First-principles data

We ran DFT-r2SCAN on ZnSeO4 (space group I-4) and found that its principal EFG component Vzz at the O site is 17.4 ×10²¹ V/m², its asymmetry parameter of the electric field gradient at O is 0.25, its absolute value of eQV_zz/h at the oxygen nucleus is 10.8 MHz and its highest-frequency O NQR line is 3.20 MHz.

We ran DFT-r2SCAN on CaHf2Pd3 (space group P4/mmm) and found that its elastic stiffness constant C11 is 153 GPa, its elastic stiffness constant C12 is 92.0 GPa, its elastic stiffness constant C13 is 65.0 GPa, its elastic stiffness constant C33 is 168 GPa, its elastic stiffness constant C44 is 25.9 GPa and its elastic stiffness constant C66 is 48.9 GPa.

When tetragonal strontium titanate ([110], [001] shear strain component = +2.4%) is calculated with DFT-HSE06, the calculated energy gap is 3.4 eV. As measured, unstrained SrTiO3 (perovskite, I4/mcm) has a band gap of 3.22 eV (single crystal, 8 K, photoluminescence).

When CsO4Rb2Re (space group I-4) is calculated with HISS, the calculated energy gap is 4.0 eV.

We ran DFT-r2SCAN on C3Cs4O11Pa (space group C2/c) and found that its mean onsite force constant of the cesium atoms is 32 N/m, its mean onsite force constant of the protactinium atoms is 470 N/m, its mean onsite force constant of the carbon atoms is 809 N/m and its mean onsite force constant of the oxygen atoms is 314 N/m.

We ran r2SCAN + spin-orbit coupling on AgF4LiO4V2 (space group P2/c) (remark: The holes are so heavy that they may hop rather than move in bands, which the calculation assumes) and found that its undoped Seebeck coefficient at 900 K in the density-of-states scattering model is -181 μV K⁻¹.

When Na3YSc2S6 (space group C2/m) is calculated with DFT-r2SCAN, the mh* (∥ a) is 0.58 m_0, the b-axis hole effective mass is 0.58 m_0 and the effective mass of holes along c* is 5.2 m_0.

We ran DFT-HSE06 on OsSb4 (space group C2/m) and found that its calculated Eg^dir is 0.65 eV.

When aluminum nitride (AlN) (space group R3m) (for T = 600 K) is calculated with DFT-r2SCAN, the lattice component of thermal conductivity (κl) is 90 W m-1 K-1, the lattice thermal conductivity without isotope scattering is 90 W m-1 K-1, the κ_lat (grain size 100 nm) is 52 W m-1 K-1, the lattice component of thermal diffusivity is 26 mm²/s, the ρc_v is 3.43 MJ/(m³ K) and the heat-capacity-weighted anharmonic phonon linewidth as a percentage of frequency is 0.49.

We ran DFT-r2SCAN on AlCo3Mn2 (space group Cmmm) (+2.25% (100) biaxial strain, out-of-plane dimension fixed) and found that its magnetization M is 1.4 μB per atom.

We ran DFT-r2SCAN on BiNb2Ti4 (space group C2) and found that its formation energy is 0.0 eV atom⁻¹.

We ran DFT-r2SCAN on Cu7Ni3 (space group Cm) and found that its mean atomic volume is 11 A^3/atom.